First-principles data

r²SCAN+rVV10 gives a (001)-oriented surface of orthorhombic selenium(IV) oxide (SeO₂) (P2₁2₁2₁) (outermost layer O, subsurface Se, from the bulk band edges) a surface ionization energy of 8.2 eV.
r2SCAN gives orthorhombic Au₂Pd₃Zr (Cmmm) a unscreened plasma energy of free electrons of 4.27 eV, a least unscreened plasma energy over polarisations of 2.93 eV, a lowest plasmon of 20.79 eV, a sunlight absorbed by an opaque piece of 44 %, a daylight through a 10 nm film of 19 % and a width of hyperbolic range of 0.00 eV.
r²SCAN+rVV10 gives cobalt monosilicide (110) (P2₁3)/InGaSb₂ (100) (P4̄m2) [zincblende (110)] (remark: this method failed a lab check: work of separation) a work of separation of 1.51 J/m².
r2SCAN gives orthorhombic Ni₃Ru₃Ta₂ (Pmmm) (remark: metallic, and in good metals electrons carry most of the heat) a bulk over shear modulus of 2.08, a longitudinal sound speed of 5.78 km/s, a transverse sound speed of 3.13 km/s, a mean sound speed of 3.49 km/s, a Debye temperature of 439 K and a minimum lattice thermal conductivity of 1.2 W/(m K).
HSE06+D3 predicts that triclinic C₄H₅BrN₂O (P1̄) (biaxially strained by -3% in the (001) plane) has a volume of 11 Å³/atom. Experimentally, unstrained C4H5BrN2O (P-1) has a volume of 11.53 Å³/atom (293 K, diffraction).
PBEsol gives triclinic Co₆NiRh₄Ru (P1̄) a formation energy of 0.1 eV/atom.
r²SCAN+rVV10+SOC gives orthorhombic Br₃ClCs₂Hg (Immm) an electron effective mass of 0.53 m_e.
r²SCAN+rVV10 gives C18H30CoN8O10 (P-1) a shear modulus of 7.2 GPa, a Young's modulus of 19.2 GPa, a Poisson ratio of 0.33, a density of 1.66 g/cm³, a hydrostatic bulk modulus of 17.5 GPa and a universal anisotropy index of 3.6.
HSE06 predicts that hexagonal InMgSm (P6̄2m) has a undoped Seebeck coefficient (a, 300 K) of 3 μV/K, a undoped Seebeck coefficient (a, 600 K) of 3 μV/K, a undoped Seebeck coefficient (a, 900 K) of -5 μV/K, a undoped Seebeck coefficient (c, 300 K) of -19 μV/K, a undoped Seebeck coefficient (c, 600 K) of -31 μV/K and a undoped Seebeck coefficient (c, 900 K) of -30 μV/K.
r²SCAN shifted to the HSE06 gap predicts that monoclinic Ac₂Hg₃O₆ (C2/m) has a refractive index at long wavelengths of 2.05, an electronic permittivity of 4.22, a refractive index at 589 nm of 2.11, a birefringence at long wavelengths of 0.319, a birefringence at 589 nm of 0.352 and a Abbe number of 26.
r²SCAN+rVV10 predicts that a (512̄)-oriented surface of monoclinic AsSeTe (C2/m) (outermost layer As (out of AsSeTe), subsurface TeSe (out of AsSeTe) and AsSeTe) has a tensile surface stress averaged over directions of 0.2 N/m.
r2SCAN gives rhombohedral AlF₆Ir (R3̄) a bulk over shear modulus of 1.23, a longitudinal sound speed of 4.26 km/s, a transverse sound speed of 2.66 km/s, a mean sound speed of 2.93 km/s, a Debye temperature of 389 K and a minimum lattice thermal conductivity of 1.1 W/(m K).
r2SCAN gives hexagonal Ag₅Ca₃F₁₂ (P6̄2m) a states at the Fermi level per eV per atom of its element (Ag 4d) of 0.62, a states at the Fermi level per eV per atom of its element (Ca 3d) of 0.003 and a states at the Fermi level per eV per atom of its element (F 2p) of 0.098.
r2SCAN predicts that tetragonal Bi₄Mg₂PbSi (I4̄) has a lowest optical phonon at the zone centre (negative if imaginary) of 24.05 cm⁻¹.
HISS gives orthorhombic CuPd₁₄Pt (Amm2) a density of states within about 0.4 eV of the Fermi level of 1.021 states/eV per atom.
r2SCAN predicts that tetragonal Fe₄Sn₂TaTi (P4/mmm) has a largest atomic moment of 2.04 μB, a magnetisation of 0.00 T and a size of the spin polarisation at Fermi level of 0.00 %.